Simulation summary

| Formula | Space group | Case | experiment | Theory | Remark | Result |
|---|---|---|---|---|---|---|
| La4MgCo | F-43m, cubic | - | - | DFT (r2SCAN) | - | density of states at the Fermi level 0.93 per eV per atom |
| Y3AlN | Pm-3m, cubic | (1 0 0) surface plane | - | DFT (r2SCAN) | - | specific surface energy 1.20 J/m2 |
| Ti3Ir2Au3 | P-62m, hexagonal | 193Ir Mössbauer resonance | - | DFT (r2SCAN) | - | Ir isomer shift relative to Ir metal 1.61 mm/s |
| Rb6AuBr5 | C2/m, monoclinic | - | - | r2SCAN+rVV10 | - | effective mass of electrons at an angle of 12° to [101] 1.3 m_0; effective mass of electrons along the crystallographic b axis 1.6 m_0; effective mass of electrons at an angle of 12° to [10−1] 1.7 m_0 |
| Mg2B24C | P-4n2 | electrons | - | r2SCAN with spin–orbit coupling | - | peak relaxation-time-normalized power factor at 300 K with S at least 100 μV K⁻¹ in absolute value 6.1 ×10¹⁰ W/(m K² s); peak relaxation-time-normalized power factor at 600 K with S at least 100 μV K⁻¹ in absolute value 22 ×10¹⁰ W/(m K² s) |
| NaGe3P3 | Pmc21, orthorhombic | - | optical gap = 2.06 eV (at an unstated temperature, by diffuse reflectance) | vdW-DF3-opt2 | - | theoretical band gap Eg 1.01 eV |
| MnPt5 | Cmmm, orthorhombic | +2% biaxial strain in (010), no Poisson relaxation | - | DFT-PBEsol | doubtful: two programs disagree under PBEsol | energy relative to the unstrained structure 19.54 meV atom⁻¹ |
| MnSi | Pm-3m, cubic | - | MnSi (P213): Debye temperature = 660 K (single crystal, from elastic constants, from measured low-temperature elastic constants) | SevenNet-l3i5 (machine-learned potential) | - | longitudinal sound velocity vl (polycrystalline) 6.335 km s⁻¹; transverse sound velocity vt of the polycrystalline aggregate 3.204 km s⁻¹; elastic-constant Debye temperature TD 478.1 K |
| ZnCdSSe | Cm, monoclinic | - | Cd0.5Zn0.5S0.5Se0.5 (wurtzite, P63mc): band gap = 2.43 eV (film, 300 K, optical transmission) | HISS | - | theoretical Eg (direct) 2.554 eV |
| LiLa2NbO6 | P21/c, monoclinic | sheared by +4.5% between the [001] and [010] axes | - | DFT (r2SCAN) | - | lowest ω_opt(Γ) (< 0 if imaginary) 66.87 cm-1 |
| Na2SnSe3 | C2/m, monoclinic | - | - | r2SCAN+rVV10 | - | mean atomic volume 24.1 Å3/atom |
| ordered ZrSb0.5P0.5 | P63/mmc, hexagonal | - | - | optB86b-vdW | - | electronic density of states near the Fermi level (within about 0.2 eV) 0.254 states/eV per atom |
| Ca2MgAg4Ga3 | P-4m2 | - | - | PET-OMat-S (machine-learned potential) | doubtful: it relaxed to a cell whose proportions differ from the given one's by over 8% | mean atomic volume 21.7 Å3/atom |
| La2VNiO6 | R-3, rhombohedral | +1% biaxial strain in (0001), no Poisson relaxation | - | PBEsol+DMFT | not the ground state | largest persistent d-electron local moment in the paramagnet 1.847 Bohr magnetons; instantaneous d-shell moment (maximum over sites) 1.897 Bohr magnetons |
| Mn4Fe3 | P1, triclinic | - | - | DFT (r2SCAN) | - | enthalpy of formation 0.15 eV atom⁻¹ |
| SrGdAgTe3 | Cmcm | - | - | r2SCAN+rVV10 | - | energy above the hull (EAH) 0.0 meV atom⁻¹; cohesive energy 4.23 eV atom⁻¹; D_calc 6.59 g/cc; DFT+SOC formation energy -1.402 eV atom⁻¹ |